DFT results

Within HSE06, Sr2AsN2 (C2/m, #12) is found to have a maximum absolute site-projected moment within N spheres of 0.15 μ_B.
Tl2VF6 (Immm) was studied in HSE06, where its maximum absolute site-projected moment within V spheres equals 0.78 μ_B.
strontium cobalt oxide (Sr2Co2O5) (Cm, #8) was studied in HSE06, where its maximum absolute site-projected moment within Co spheres equals 2.79 μ_B and its maximum absolute site-projected moment within O spheres equals 0.28 μ_B. Experimentally, SrCoO2.5 (Ima2) has an ordered moment of 3.12 μB (for Co, give or take 0.13, the larger of two, on the octahedral site, at 10 K, by neutron diffraction, on a powder).
CuFeCm2O6 (P21/c) was studied in HSE06, where its largest absolute local magnetic moment on Cm (within atomic spheres) equals 6.42 μ_B, its maximum absolute site-projected moment within Fe spheres equals 3.88 μ_B and its maximum absolute site-projected moment within Cu spheres equals 1.00 μ_B.
Within HSE06, Sr2NiBr6 (P21/c) is found to have a maximum absolute site-projected moment within Ni spheres of 1.65 μ_B.
Within HSE06, MnSn3Br6Cl2 (C2/m, #12) is found to have a maximum absolute site-projected moment within Mn spheres of 4.56 μ_B.
Within HSE06, Li2NiMn3O8 (P4332) is found to have a maximum absolute site-projected moment within Mn spheres of 2.64 μ_B and a maximum absolute site-projected moment within Ni spheres of 1.67 μ_B. When it is measured, the ordered moment is 2.8 μB (cation-ordered cubic spinel, for Mn, 5 K, neutron powder diffraction) and the ordered moment is 1.6 μB (cation-ordered cubic spinel, for Ni, 5 K, neutron powder diffraction).
Cs2CrBr2Cl4 (Fmmm, #69) was studied in HSE06, where its maximum absolute site-projected moment within Cr spheres equals 2.68 μ_B and its maximum absolute site-projected moment within Br spheres equals 0.27 μ_B.
Within HSE06, K2IrH2F8 (P21/c, #14) is found to have a maximum absolute site-projected moment within Ir spheres of 0.53 μ_B.
Within HSE06, C7H14CuN4S2 (P21, #4) is found to have a maximum absolute site-projected moment within Cu spheres of 0.70 μ_B.
Within HSE06, 3C-SrIrO3 is found to have a maximum absolute site-projected moment within Ir spheres of 0.50 μ_B and a maximum absolute site-projected moment within O spheres of 0.11 μ_B.
Cu2CoCl5 (Cm) was studied in HSE06, where its maximum absolute site-projected moment within Co spheres equals 2.62 μ_B, its maximum absolute site-projected moment within Cu spheres equals 0.35 μ_B and its maximum absolute site-projected moment within Cl spheres equals 0.12 μ_B.
barium iridium oxide (Ba4Ir2O9) (P-3m1, #164) was studied in HSE06, where its maximum absolute site-projected moment within Ir spheres equals 0.87 μ_B and its maximum absolute site-projected moment within O spheres equals 0.18 μ_B.
Within HSE06, KMn(CO3)F (P-6c2) is found to have a maximum absolute site-projected moment within Mn spheres of 4.22 μ_B.
Within HSE06, cesium rhodium fluoride (CsRhF5) (Imma, #74) is found to have a maximum absolute site-projected moment within Rh spheres of 0.59 μ_B.
CsMnI2Br (I4cm, #108) was studied in HSE06, where its maximum absolute site-projected moment within Mn spheres equals 4.42 μ_B.